With HSE06 hybrid DFT, we obtain for HfMo2O8 (space group #176) a calculated least direct gap of 5.10 eV.

With HSE06 hybrid DFT, we obtain for Rb2TaCl4F2 (space group #12) a calculated least direct gap of 2.48 eV.

With HSE06 hybrid DFT, we obtain for KSbS2 (space group #15) a calculated least direct gap of 2.25 eV. Experimentally, it has a band gap of 1.67 eV (polycrystal, 300 K, database entry flagged as not calculated).

With HSE06 hybrid DFT, we obtain for BaMg2Si2O7 (space group #15) a calculated least direct gap of 6.57 eV and a calculated band gap with spin-orbit coupling of 6.47 eV.

Calculations on LaMgAl11O19 (space group #186) with HSE06 hybrid DFT yield a calculated least direct gap of 6.91 eV, a calculated band gap with spin-orbit coupling of 6.85 eV, a density of 4.27 g/cm³ and an energy above competing phases of -5 meV/atom. In the lab, LaMgAl11O19 (hexagonal, P63/mmc) shows a density of 4.18 g/cm³ (single crystal).

With HSE06 hybrid DFT, we obtain for SrY2Te4 (space group #166) a calculated least direct gap of 2.43 eV and a calculated band gap with spin-orbit coupling of 1.48 eV.

Calculations on Y2MgHfO6 (space group #146) with r2SCAN meta-GGA yield a calculated least direct gap of 5.39 eV and a calculated band gap with spin-orbit coupling of 5.39 eV.

With GW (G0W0@r²SCAN), we obtain for NaGe2N3 (space group #36) a calculated least direct gap of 4.55 eV, a quasiparticle weight at valence top of 0.78, a quasiparticle weight at conduction bottom of 0.82, a calculated band gap with spin-orbit coupling of 4.39 eV and a calculated least direct gap with spin-orbit coupling of 4.55 eV.

Calculations on Cs2AgBiBr6 (space group #225) (structure from r2SCAN with the rVV10 vdW correction) with LC-ωPBE yield a calculated least direct gap of 7.65 eV. Experimentally, Cs2AgBiBr6 (Fm-3m) has a smallest direct gap of 2.5 eV (film, optical absorption).

With HSE06 hybrid DFT, we obtain for C6H10CuN8O6 (space group #2) a calculated least direct gap of 5.09 eV.

With r²SCAN+U+rVV10, we obtain for Fe2ScCl8 (space group #8) a calculated least direct gap of 1.09 eV.

Calculations on K3Zn2PdF9 (space group #164) with r2SCAN meta-GGA yield a calculated least direct gap of 2.08 eV.

With HSE06 hybrid DFT, we obtain for Tl3Sr2UTe6 (space group #12) a calculated least direct gap of 0.84 eV.

Calculations on In2Se5 (space group #12) with r²SCAN+rVV10 yield a calculated least direct gap of 1.18 eV.

With HSE06 hybrid DFT, we obtain for K2CdSi (space group #63) a calculated least direct gap of 0.75 eV and a calculated band gap with spin-orbit coupling of 0.42 eV.

With HSE06 hybrid DFT, we obtain for Ba2SrRuO6 (space group #87) a calculated least direct gap of 0.60 eV.

Calculations on Pb2TeO5 (space group #15) with HSE06+D3 yield a calculated least direct gap of 3.72 eV, a calculated band gap with spin-orbit coupling of 3.28 eV, a density of 9.00 g/cm³ and an energy above competing phases of -30 meV/atom. When Pb2TeO5 (C2/c) is measured, the density is 8.806 g/cm³ (ottoite, calculated from X-ray cell).

Calculations on TaGe38Sb7I8 (space group R3) with HSEsol yield a calculated least direct gap of 1.33 eV, a calculated band gap with spin-orbit coupling of 1.17 eV, a density of 6.31 g/cm³ and an energy above competing phases of 76 meV/atom.

Calculations on SrLaCuTe3 (space group Pnma) with HSE06 hybrid DFT yield a calculated least direct gap of 1.38 eV, a calculated band gap with spin-orbit coupling of 1.15 eV and a calculated least direct gap with spin-orbit coupling of 1.15 eV.

Calculations on CaHfNi2Sb2 (space group #115) with HSE06 hybrid DFT yield a calculated least direct gap of 1.07 eV.

Calculations on ZrIrZnAl (space group #216) with HSE06 hybrid DFT yield a calculated least direct gap of 1.34 eV, a calculated band gap with spin-orbit coupling of 0.42 eV and a calculated least direct gap with spin-orbit coupling of 1.32 eV.

Calculations on Cs2Mo4O13 (space group #2) with HSE06 hybrid DFT yield a calculated least direct gap of 4.62 eV and a calculated band gap with spin-orbit coupling of 4.61 eV.

With HSE06 hybrid DFT, we obtain for orthorhombic TlBr a calculated least direct gap of 2.69 eV, a calculated band gap with spin-orbit coupling of 2.44 eV and a calculated least direct gap with spin-orbit coupling of 2.48 eV. Experimentally, TlBr (Pm-3m) has a smallest direct gap of 3.05 eV (optical). Experimentally, TlBr (cubic, Pm-3m) has a band gap of 2.68 eV (298 K).

Calculations on Rb2UBr6 (space group Fm-3m) with r²SCAN+U yield a calculated least direct gap of 1.80 eV and a calculated band gap with spin-orbit coupling of 1.55 eV.